Calculated properties

monoclinic Al4NbO16Ta3 [C2] was studied in r2SCAN, where its volume equals 10.1 Å³/atom. Within r2SCAN, tetragonal Hf2NbPd [P4/mmm] is found to have a permittivity at 633 nm (ε1) of -6.8 and a permittivity at 633 nm (ε2) of 22. orthorhombic MgN2Sr2 [Ibam] was studied in r2SCAN, where its formation energy equals -0.71 eV/atom. largely disordered Tl/amorphous HfSiO4, with 2 interfacial O atoms per nm² was studied in r2SCAN (remark: a learned potential made the glass), where its work function of the parted electrode equals 3.717 eV and its unrelaxed work of separation equals 1.461 J/m². F_O in rhombohedral Ba2LaO6Sb [R-3] was studied in r2SCAN with HSE06 band edges, where its zero phonon line (hole capture at charge -1) equals 3.63 eV, its relaxation energy (hole capture at charge -1) equals 1.37 eV, its mean phonon energy (hole capture at charge -1) equals 53 meV, its lower bound on the Huang Rhys factor (hole capture at charge -1) equals 25.9, its classical barrier to nonradiative capture (hole capture at charge -1) equals 0.93 eV and its emission peak if radiative (hole capture at charge -1) equals 2.26 eV. rhombohedral BiNa4O8Y3 [R-3m] was studied in HSE06, where its theoretical band gap with spin-orbit coupling equals 3.77 eV. tetragonal BaCuGeSn2 [I4mm] was studied in HSE06, where its theoretical band gap equals 0.00 eV. orthorhombic Ge3NiPd3Ti2 [Amm2] (+3% biaxial strain parallel to (001), zero out-of-plane strain) was studied in rev-vdW-DF2, where its density of states within about 0.2 eV of the Fermi level equals 1.033 states/eV per atom. rhombohedral Ce3NpRb3S8 [R-3m] was studied in r2SCAN+rVV10, where its site moments (Ce) equals 0.96 μB and its site moments (Np) equals 3.01 μB. Within r2SCAN, tetragonal Ga2MgN4Si [I-42m] (remark: signs depend on the cell's orientation) is found to have a piezoelectric strain coefficient (d14) of -2.7 pC/N and a piezoelectric strain coefficient (d36) of -5.0 pC/N. Within r2SCAN, Li2RhAl [F-43m] (remark: doubtful: two programs disagree under PBEsol) is found to have a refractive index at 193 nm of 1.133 and an extinction coefficient at 193 nm of 1.202. Within r2SCAN+rVV10, orthorhombic In4SSe3 [Pmn21] is found to have a hole mass (along c) of 0.52 m_e, a hole mass (along b) of 0.74 m_e and a hole mass (along a) of 0.85 m_e. Within r2SCAN, monoclinic La6N5S [C2/m] is found to have an absorption of a small sphere in water (400 to 700 nm) of 8.1 μm²/μm³ and an absorption of a small sphere in water (700 to 1350 nm) of 12 μm²/μm³. Al_Sc in cubic scandium oxide [Ia-3] was studied in HSE06, where its transition level above valence band (+1/0) equals 0.49 eV, its transition level below conduction band (+1/0) equals 5.21 eV, its transition level above valence band (0/-1) equals 5.58 eV and its transition level below conduction band (0/-1) equals 0.12 eV. Within r2SCAN, Hg8Pb3 [P-1] is found to have a bulk modulus of 31 GPa. Within r2SCAN+rVV10, orthorhombic C13H8Br2O [Ccc2] is found to have an electron effective mass of 7.10 m_e. tetragonal Ge2PrRh2 [I4/mmm] was studied in r2SCAN, where its unscreened plasma energy of free electrons equals 4.10 eV, its least unscreened plasma energy over polarisations equals 3.37 eV, its lowest plasmon equals 14.38 eV, its plasmonic quality −ε1/ε2 at 633 nm equals 0.01, its sunlight absorbed by an opaque piece equals 45 % and its daylight through a 10 nm film equals 33 %. Within r2SCAN, Zn3Sb2 [C2/m] (+2.4% biaxial strain in the (010) plane, other dimensions held) (remark: doubtful: the average over energy may be far from the value at the Fermi level itself, and can even change the other way) is found to have a density of states within about 0.2 eV of the Fermi level of 0.025 states/eV per atom. Within r2SCAN, hexagonal MgZn3 [P63/mmc] is found to have a unscreened plasma energy of free electrons of 7.17 eV, a least unscreened plasma energy over polarisations of 7.10 eV, a lowest plasmon of 12.41 eV, a plasmonic quality −ε1/ε2 at 633 nm of 1.4, a sunlight absorbed by an opaque piece of 18 % and a daylight through a 10 nm film of 11 %. Within DD-r2SCANH, triclinic C22H24S4 [P-1] is found to have a theoretical band gap of 3.79 eV. trigonal Al2InP3 [P3m1] was studied in PBEsol, where its lowest optical phonon at the zone centre (negative if imaginary) equals 63.13 cm⁻¹, its mean lattice thermal conductivity at 300 K equals 30.16 W/(m K), its lattice thermal conductivity across the c axis at 300 K equals 36.28 W/(m K), its lattice thermal conductivity along the c axis at 300 K equals 17.92 W/(m K) and its mean lattice thermal conductivity at 300 K with a single isotope of each element equals 30.23 W/(m K). Within PBEsol, orthorhombic CoNi2Ru [Imm2] (+1.5% uniaxial deformation along [001]) is found to have a volume of 11.3 Å³/atom. hexagonal BiH3O12S3 [P63] was studied in r2SCAN, where its nearest neighbours (H–O) equals 0.99 Å, its nearest neighbours (S–O) equals 1.45 Å and its nearest neighbours (Bi–O) equals 2.30 Å. SrZnF4 [I41/a] was studied in HSE06, where its electronic permittivity equals 2.14, its refractive index equals 1.46, its birefringence equals 0.004, its reflectance below the gap equals 0.035 and its electronic polarisability equals 5.66 Å³ per formula unit. In the lab, SrZnF4 (I41/a) shows a refractive index of 1.455 (at 589 nm). hexagonal Ga3InTe4 [P63mc] was studied in HSE06, where its theoretical least direct gap equals 1.19 eV, its theoretical band gap with spin-orbit coupling equals 0.80 eV and its theoretical least direct gap with spin-orbit coupling equals 1.08 eV. Within r2SCAN+rVV10, Cu3Au(111) bonded to B-terminated VB2(0001) is found to have a work of separation of 3.02 J/m², a work of adhesion (at most twice the metal's surface energy) of 3.02 J/m², a contact angle of 31 degrees and a spacing of 1.92 Å. Within HSEsol, triclinic Cd6GeMg11Se30Zn12 [P1] is found to have a volume of 24.9 Å³/atom. Within PET-OMAD-S (machine-learned potential), Na3In3SeS5 [P31m] (at 0.5 GPa) is found to have a volume of 21.2 Å³/atom. Within r2SCAN+rVV10 with HSE06 band edges, Fe on Si's site in SiSeS [P21/c] is found to have a transition level above valence band (+1/0) of 0.38 eV, a transition level below conduction band (+1/0) of 3.31 eV, a transition level above valence band (0/-1) of 1.25 eV, a transition level below conduction band (0/-1) of 2.44 eV, a transition level above valence band (-1/-2) of 3.15 eV and a transition level below conduction band (-1/-2) of 0.54 eV. Within LAK, orthorhombic lanthanum gallate is found to have a volume of 12.2 Å³/atom. Experimentally, it has a volume of 11.74 Å³/atom (diffraction). A chemically disordered alloy of Sn0.244Ca0.756Te [Fm-3m] was studied in r2SCAN+rVV10, where its volume equals 32.1 Å³/atom. Pr2Sn2O5S2 [I4/mmm] was studied in r2SCAN, where its volume equals 17.2 Å³/atom.